Calculated properties

With HSE06, we obtain for BaGeO (R-3m) a calculated band gap of 0.0 eV.

Calculations on As1 Au1 Na2 (Cmcm) with HSE06 + SOC yield an intrinsic σ/τ along the a axis at 600 K of 0.0048 ×10¹⁸ per Ω m s, an intrinsic σ/τ along the a axis at 900 K of 0.074 ×10¹⁸ per Ω m s, a b-axis electrical conductivity per relaxation time σ/τ of the undoped material at 600 K of 0.0038 ×10¹⁸ per Ω m s, a b-axis electrical conductivity per relaxation time σ/τ of the undoped material at 900 K of 0.068 ×10¹⁸ per Ω m s, an intrinsic σ/τ along c at 600 K of 0.033 ×10¹⁸ per Ω m s and an intrinsic σ/τ along c at 900 K of 0.55 ×10¹⁸ per Ω m s.

With DD-RSH-CAM, we obtain for a Zr dopant on a La site in As3 La1 Zn3 (Pnma) (remark: further charges may be stable) an ε(0/+1) − E<sub>v</sub> of 0.32 eV and an E<sub>c</sub> − ε(0/+1) of 0.00 eV.

With r²SCAN, we obtain for Pr4 S22 Y11 (C2/m) an unscreened plasma frequency of 1.13 eV, a v<sub>F</sub>,rms of 4.16 ×10⁵ m/s, a ρλ of 168 ×10⁻¹⁶ Ω m², a lowest Drude plasma frequency of 0.39 eV, a largest intraband plasma frequency of 1.81 eV and a ρλ product along the best axis of 70.1 ×10⁻¹⁶ Ω m².

Calculations on FeTaN2 (P63/mmc) with r²SCAN yield a mean atomic volume of 10 Å3/atom.

Calculations on B2 La1 Ru3 (P6/mmm) with r²SCAN yield a modulus of rigidity of 103 GPa, an E-modulus of 268 GPa, a ν of 0.30, a density of 9.46 g/cm3, a K of 222 GPa and a universal elastic anisotropy index of 0.03.

Calculations on YAl (Cmcm) with r²SCAN yield a magnetization M of 0.1 μB per atom.

With r2SCAN with HSE06 band edges, we obtain for O vacancy in orthorhombic LaInO3 (Pnma) (site 4c at 0.46 0.25 0.61) (remark: further charges may be stable) an ε(+1/+2) − E<sub>v</sub> of 2.67 eV, an E<sub>c</sub> − ε(+1/+2) of 1.63 eV, an ε(0/+1) − E<sub>v</sub> of 2.79 eV and an E<sub>c</sub> − ε(0/+1) of 1.51 eV.

Calculations on Cl2 Te1 Tl4 (I-42d) with r2SCAN+rVV10 yield a density of states effective mass for electrons of 0.83 mₑ, a N<sub>c</sub> at 300 K of 1.9e+19 cm⁻³, an energy separation between the two lowest conduction bands of 0.43 eV, a hole eff. mass of 0.73 mₑ, a hole DOS effective mass of 1.9 mₑ and a N<sub>v</sub> at 300 K of 6.3e+19 cm⁻³.

With HSE06, we obtain for ilmenite lithium metaniobate ((11-20) biaxial strain, ε = -1%) a lowest zone-center optical phonon frequency (negative if imaginary) of 173.6 cm⁻¹.

Calculations on Al2 Fe6 N1 (P4/mmm) with HLE17 yield an electronic DOS in a window of about ±0.4 eV centered on the Fermi energy of 0.661 states/eV per atom, a DOS spin polarization near E<sub>F</sub> of -56.33 % and a largest local spin magnetic moment μ<sub>spin</sub> of 2.575 μ_B.

With r²SCAN, we obtain for B2 Ba2 Cd1 O6 (C2/m) (for T = 300 K) a frequency at 50% cumulative lattice thermal conductivity for 100 nm grains of 57 cm⁻¹ and a frequency at 90% cumulative lattice thermal conductivity for 100 nm grains of 222 cm⁻¹.

Calculations on CH3NH3C4H5O6 (P1) with r2SCAN+rVV10 yield a mean atomic volume of 8 Å3/atom. Experiment gives it a volume of 8.62 Å³/atom (120 K, diffraction).

With r2SCAN+U+rVV10, we obtain for Tl2Ti5O11 (P21/m) an incompressibility of 41 GPa.

With PBEsol, we obtain for P substituting for O (4-fold site) in Cu2WO5 (C2/m) (1 in 20) an electronic DOS in a window of about ±0.4 eV centered on the Fermi energy of 0.242 states/eV per atom, a DOS spin polarization near E<sub>F</sub> of -13.37 %, a net magnetic moment of the simulation cell (spin only) of 2.976 μ_B and a largest local spin magnetic moment μ<sub>spin</sub> of 0.525 μ_B.

With r2SCAN+U+rVV10, we obtain for Cl12 Cs4 Mn3 Sn1 (Im-3m) a mean atomic volume of 28 Å3/atom.